First-principles data

Calculations on KVTeO6 (space group P-31c) with r2SCAN shifted to the HSE06 gap yield an ordinary refractive index at 589 nm of 2.17 and a refractive index along the c axis at 589 nm of 1.95.
With r2SCAN meta-GGA, we obtain for Ba2AgAu3Ge4 (space group P-4m2) an unscreened Drude plasma energy of 4.58 eV, a minimum principal-axis bare plasma energy ħω_p,min of 3.27 eV, a ħω of the lowest plasmon of 11.86 eV, a LSPR quality factor −ε′/ε″ (λ = 633 nm) of 0.32, a fraction of incident sunlight absorbed by an opaque specimen of 41 % and a luminous transmittance T_lum for a 10 nm thin film of 40 %.
Calculations on NaBe2F5 (space group C2) with r2SCAN meta-GGA yield a me* (2° from [100]) of 0.66 mₑ, an electron effective mass at 2° from the normal to the ab plane of 0.68 mₑ and an electron effective mass along b of 0.69 mₑ.
With HSE06 hybrid DFT, we obtain for Sc2YN3 (space group Immm, no. 71) a high-frequency relative permittivity of 8.36, a refractive index of 2.89, a birefringence of 0.039, a reflectivity below the band gap of 0.236 and a clamped-ion polarisability of 12.7 Å³ per formula unit.
Calculations on Co4N3 (space group I4/mmm, no. 139) with PBEsol+DMFT yield a highest long-lived on-site d-electron moment in the paramagnetic (PM) phase of 0.413 μB, a max. d-shell μ_inst of 1.571 μB and a m*/m_band of 1.603.
Calculations on Tb3SbO7 (space group Cmcm, no. 63) with r2SCAN meta-GGA yield a vibrational free energy F_vib at T = 50 K of 62 meV per atom, a vibrational free energy F_vib at T = 100 K of 60 meV per atom, a vibrational free energy F_vib at T = 200 K of 49 meV per atom, a vibrational free energy F_vib at T = 298 K of 30 meV per atom, a vibrational free energy F_vib at T = 600 K of -63 meV per atom and a vibrational free energy F_vib at T = 1000 K of -244 meV per atom.
With r2SCAN with the RPA's correction, we obtain for a neutral vacancy on the O sublattice (V(O)) in monoclinic silver monoxide an oxygen vacancy energy E_vac with the random-phase approximation (RPA) correction of 1.09 eV.
Calculations on AlInHf4C2 (space group P-3m1, no. 164) with r2SCAN meta-GGA yield a total DOS at the Fermi energy calculated with SOC of 0.26 per eV per atom.
Calculations on WNiDyNaO6 (space group P2_1, no. 4) with r2SCAN+U and HSE06 yield a maximum squared thickness-shear coupling factor of 2.8 %, a largest effective transverse piezoelectric coefficient of a clamped film of 0.43 C/m² and an energy harvesting figure of merit in the optimum orientation of 1.3 GPa.
With r2SCAN shifted to the HSE06 gap, we obtain for thorium nitride chloride (space group P4/nmm, no. 129) an ordinary refractive index at 589 nm of 2.38 and a refractive index along the c axis at 589 nm of 2.31.
With r2SCAN meta-GGA, we obtain for YCu2GeAs (space group I4mm) (on the lattice of YRu2GeAs) a minimum optical phonon frequency ω_min at the Γ point (imaginary modes negative) of -89.33 1/cm.
With PET-OMat-S (machine-learned potential), we obtain for AlGa5N6 (space group Cmmm, no. 65) (remark: without LO-TO splitting) a highest optical phonon frequency at Γ of 609 1/cm.
With PBEsol+DMFT, we obtain for MnIn4 (space group Im-3m) a calculated band-gap energy of 0.00 eV.
As measured, MnNiGd2O6 (P21/c) has a saturation moment per atom of 1.89 μB (monoclinic double perovskite P21/n, ceramic, 2 K, SQUID-VSM isothermal magnetisation). With r2SCAN+U, we obtain for MnNiGd2O6 (space group P2_1/c, no. 14) (remark: the magnetic order is undecided) a maximum local magnetic moment of 6.86 μB, a μ0M of 0.52 T and an energy gain of the FM state over the most stable alternative spin configuration of -1 meV per magnetic atom.
Calculations on Au2La8Si (space group C2/m, no. 12) with r2SCAN meta-GGA yield an average La Bader charge of 0.79 e, an average Au Bader charge of -2.14 e and an average Si Bader charge of -2.07 e.
Calculations on a neutral vacancy on the O sublattice (V(O)) in Ti3PbO7 (space group P2_1/m, no. 11) (site 2e at 0.83 0.25 0.94, O-rich) with r2SCAN meta-GGA yield an energy of formation of 4.60 eV.